DFT results

1. orthorhombic N2Ti3Zr [Amm2, no. 38]: DFT-PBEsol lowest zone-centre optic mode frequency (negative when imaginary) 73.10 cm-1, λ_e-ph 0.358, average distance an electron travels between collisions at 300 K 5.287 nm
2. Cs2PdF4 [P42/mnm]: PBEsol, on the structure from r²SCAN+rVV10, of the electrons alone PBEsol refractive index 1.555, birefringence Δn calculated with PBEsol 0.014
3. orthorhombic N2ScZr [Pmmn, no. 59], m/n superlattice, m = 2, n = 2: DFT-PBEsol average volume per atom 11.4 A^3/atom
4. RbCdAuS2 [Pcca]: r²SCAN+rVV10 ρ 5.73 g/cc, E_coh per atom 3.26 eV atom⁻¹
5. cubic H8Nb3Tc [Pm-3m, no. 221]: PBEsol with the coupling to phonons Sommerfeld constant γ 11.85 mJ/(mol K²)
6. orthorhombic GeTe2Zn [Pnma, no. 62]: r²SCAN+D4 ρ 5.68 g/cc, E_hull (compound itself excluded from the hull) 75 meV per atom
7. orthorhombic CdNa2Se2 [Cmc21, no. 36]: r²SCAN+rVV10 computed minimum direct energy gap 1.80 eV
8. cubic Ir3Zr [Pm-3m, no. 221], in the unit cell of TaIr3: SCAN computed E_g 0.00 eV
9. Mg3ScB8 [P6/mmm]: DFT (LDA) (remark: doubtful: it includes the strain energy of another functional's geometry) formation enthalpy -0.28 eV atom⁻¹
10. Na3PS4 [I-43m]: r²SCAN+rVV10 (remark: without LO-TO splitting) top zone-centre optical mode 523 cm-1 [measured: Na3PS4 (P-421c): highest zone-centre phonon 570 cm⁻¹ (powder, 100 K, Raman)]
11. Gd2Mg3Al [R-3m]: DFT-r2SCAN shear elastic modulus 31.1 GPa, tensile modulus 77 GPa
12. orthorhombic BaI2 [Pnma]: SCAN electron effective mass 0.55 m_e
13. hexagonal CaCu5 [P6/mmm, no. 191]: DFT-PBEsol ρ 6.836 g/cc, average nearest-neighbor distance 2.535 Å, lattice constant a 5.021 Å, lattice constant c 3.981 Å, mean distance d_avg of the 18 nearest atoms from the Ca site 3.102 Å [measured: a = 5.1, c = 4.1 Å (CaCu5 type)]
14. tetragonal AlInP2 [P-4m2, no. 115]: GW (G0W0@PBE) computed smallest direct gap 2.453 eV [measured: Al0.5In0.5P (alloy, F-43m): smallest direct gap 2.69 eV (film, 5 K)]
15. cubic BaF2: DFT-PBEsol shear modulus (VRH average) 26.05 GPa, VRH-averaged elastic modulus E 68.63 GPa, elastic tensor component C11 96.83 GPa, elastic tensor component C12 45.42 GPa, elastic tensor component C44 26.29 GPa, highest Γ-point phonon frequency of the simulation cell 318.9 cm-1 [measured: shear modulus 25 GPa, Young's modulus 65.3 GPa (single crystal, in the (111) plane, from single-crystal elastic compliances), C11 90.7 GPa (frankdicksonite, single crystal, 298 K), C12 41.57 GPa (single crystal, 298 K), C44 25 GPa]
16. tetragonal K5Na3O4 [I-42m, no. 121]: DFT-HSE06 computed minimum direct energy gap 3.23 eV
17. rhombohedral H4Na2Sc [R-3m, no. 166]: r²SCAN+rVV10, from the optical spectrum Drude plasma energy ħω_p 3.03 eV
18. Na3NbS4 [I-43m]: HSE06@PBE computed smallest direct gap 2.944 eV
19. rhombohedral AsBGaSb [R3m, no. 160]: DFT-PBEsol transverse wave speed c_T in a polycrystalline solid 3.202 km/s, Debye temperature from elastic wave velocities 386.8 K
20. BiSbSe3 [Cc], (010) surface, 7.5 Å film: rSCAN surface ionization energy 5.36 eV
21. monoclinic Mn2NaO4 [C2/m, no. 12]: DFT-PBE ρ 4.09 g/cc, E_coh per atom 4.78 eV atom⁻¹, D(E_F) 0.52 per eV per atom
22. rhombohedral BrClGd [R3m, no. 160]: r²SCAN+rVV10 maximum local moment m_max 7.30 μ_B, magnetization 1.12 T, energy by which FM order is favored over the best competing order 0.0 meV per magnetic atom
23. monoclinic Ag4AsClO4 [P21, no. 4]: r²SCAN with spin-orbit coupling spin splitting at the top of the valence band with the r2SCAN meta-GGA 59 meV, r2SCAN Rashba coefficient α_R at the valence band maximum 0.47 eV Å, r2SCAN share of the spin texture along one axis near the VBM 100 %, overall weight of one spin axis in the VB-edge spin texture with the r2SCAN meta-GGA 95 %, spin splitting at the bottom of the conduction band with the r2SCAN meta-GGA 0.000 meV
24. monoclinic Hf3Se8Zr [P2/m, no. 10], 2D form, 1-layer: PET-OMAD-S+D3(BJ) (machine-learned potential) cleavage energy 0.72 J/m²
25. BeTe [F-43m]: DFT-PBEsol lattice constant a 5.610 Å, ρ 5.140 g/cc, average nearest-neighbor distance 2.429 Å, minimum first-shell distance around Te 2.429 Å, longest Te bond length in the first coordination shell 2.429 Å [measured: a = 5.626 Å (sphalerite, 298 K), density 5.09 g/cm³]
26. tetragonal MoO6Ra2Ti [I4/mmm, no. 139]: r²SCAN+U computed E_g 0.43 eV
27. rhombohedral InS2Y [R-3m, no. 166]: r²SCAN+rVV10 ρ 4.39 g/cc, E_hull (compound itself excluded from the hull) 65 meV per atom, E_coh per atom 4.91 eV atom⁻¹
28. trigonal O9Sr4Ta2 [P-3m1, no. 164]: DFT-HSE06 formation enthalpy -3.03 eV atom⁻¹
29. SmPaO4 [I41/amd]: DFT-r2SCAN ρ 9.23 g/cc, E_hull (compound itself excluded from the hull) 12 meV per atom
30. cubic Ba2NbO6Sm [Fm-3m, no. 225]: r²SCANh ρ 6.53 g/cc, E_hull (compound itself excluded from the hull) 9 meV per atom [measured: density 6.666 g/cm³]
31. K2MgTiO4 [P2/m]: DFT-HSE06 ε_inf 3.56, lowest zone-centre optical mode frequency -169 cm-1, maximum zone-center phonon frequency with LO-TO splitting 716 cm-1
32. B2 AlCo [Pm-3m, no. 221], -1% equibiaxial strain in (001): DFT-r2SCAN bulk resistivity × MFP, basal plane 20.98 10⁻¹⁶ Ω m², ρλ along the c-axis 17.09 10⁻¹⁶ Ω m², energy difference ΔE with respect to the unstrained lattice 2.801 meV per atom, average of the two in-plane principal stresses (tension taken as positive) -3.760 GPa